Calculated properties

## ZrCu7In5 [Imm2]
r2SCAN meta-GGA results
plasma frequency: 4.41 eV
r.m.s. Fermi speed: 6.34 ×10⁵ m/s
product of electrical resistivity ρ and carrier mean free path λ: 17.0 ×10⁻¹⁶ Ω m²
lowest Drude plasma frequency: 3.97 eV
maximum plasma frequency: 5.04 eV
best-axis ρλ: 13.4 ×10⁻¹⁶ Ω m²

## In2HgCu2S5 [No. 1]
r2SCAN meta-GGA results
computed occupied-unoccupied gap: 0.000 eV

## GaPO3Se [P1]
r2SCAN meta-GGA results
remark: signs depend on the cell's orientation
piezoelectric charge coefficient d21: 3.2 pC/N
piezoelectric charge coefficient d22: 0.4 pC/N
piezoelectric charge coefficient d23: -2.0 pC/N
piezoelectric charge coefficient d24: 2.3 pC/N
piezoelectric charge coefficient d25: 6.1 pC/N
piezoelectric charge coefficient d26: -11.3 pC/N

## distrontium nitride (Sr2N) [No. 166]
phonons alone in r²SCAN, at 300 K results
electron mean free path λ at 300 K (r2SCAN, with any SOC correction): 44.4 nm
intrinsic (phonon-limited) resistivity ρe-ph at T = 300 K (r²SCAN plus SOC correction, if any): 8.51 μΩ cm

## tetragonal scheelite BiVO4 [I41/a], -1% uniaxial strain along [001]
DFT (PBEsol) results
static dielectric constant κ: 50.2
experiment: unstrained BiVO4 (C2/c): static permittivity 68 (polycrystal, microwave measurement at 5 GHz)

## K2BaMo2O8 [R-3m], +1% uniaxial strain along [1-100]
r2SCAN meta-GGA results
unit-cell edge length a: 6.040 Å
lattice constant c: 21.37 Å
calculated density: 3.979 g cm⁻³
mean NN distance: 1.983 Å
shortest bond length from K to its first coordination sphere: 2.678 Å
maximum first-shell bond length around potassium: 3.148 Å

## Ga12AgY3 [No. 123]
r2SCAN meta-GGA results
ε″ (interband, 0.5 eV): 86
ε″ (interband, 0.75 eV): 67
ε″ (interband, 1 eV): 71
ε″ (interband, 1.25 eV): 52
ε″ (interband, 1.5 eV): 48
ε″ (interband, 2 eV): 34

## PtMnSe4 [No. 12]
PBEsol+DMFT results
largest screened d-shell local moment in the paramagnetic phase: 3.516 μ_B
largest instantaneous d-shell magnetic moment: 3.713 μ_B